Compound  Space group  Case  Theory  Result
AgBSe2  P-1  -  HSE06 hybrid DFT  calculated VBM–CBM gap 1.7 eV
copper cadmium aluminum telluride (CuCdAlTe3)  Cm  Li_Cd  HSE06 hybrid DFT  (0/-1) thermodynamic transition level above the valence band edge 0.04 eV; (0/-1) thermodynamic transition level below the conduction band edge 1.47 eV
BaCu2Ga3 intermetallic  P6/mmm  -  r2SCAN meta-GGA  5p-projected electron count per Ba site in the occupied bands 5.9; EF-referenced center of mass of the occupied Ba 5p partial DOS -13.18 eV; 3d-projected electron count per Cu site in the occupied bands 9.7; EF-referenced center of mass of the occupied Cu 3d partial DOS -3.14 eV; 4s-projected electron count per Ga site in the occupied bands 1.3; EF-referenced center of mass of the occupied Ga 4s partial DOS -6.21 eV
thallium barium sulfide (Tl2BaS2)  R-3m  -  r²SCAN+rVV10  me* (DOS) 1.7 mₑ; NC (300 K) 5.7e+19 cm^-3; spacing of the two lowest CBs 0.37 eV; mh 0.43 mₑ; mh* (DOS) 0.41 mₑ; Nv at 300 K 6.6e+18 cm^-3
CaTeO3  P2_1  -  a hybrid's calculation of manganese's light (HSE06 ΔSCF on r²SCAN+U's structure, scaled to measurement)  Mn²⁺ emission energy 1.855 eV
C4H14O8P2Zn  C2/c  -  r²SCAN+rVV10  Zn-site Vzz -1.75 ×10²¹ V/m²; quadrupole asymmetry parameter for zinc 0.76; magnitude of e²qQ/h at the Zn site 5.18 MHz; highest pure quadrupole resonance frequency of zinc 1.42 MHz; P-site Vzz -4.23 ×10²¹ V/m²; quadrupole asymmetry parameter for phosphorus 0.82
L12 TaCo3  Pm-3m  -  r2SCAN meta-GGA  magnetic ordering temperature in the mean-field approximation 371 K; θCW 371 K; width of the magnon spectrum 419 meV
chalcopyrite-type NaPN2  -  -  HSE06 hybrid DFT  calculated Eg (direct) 6.31 eV; calculated density 3.17 g/cc; E_compound − E_competing phases -178 meV/atom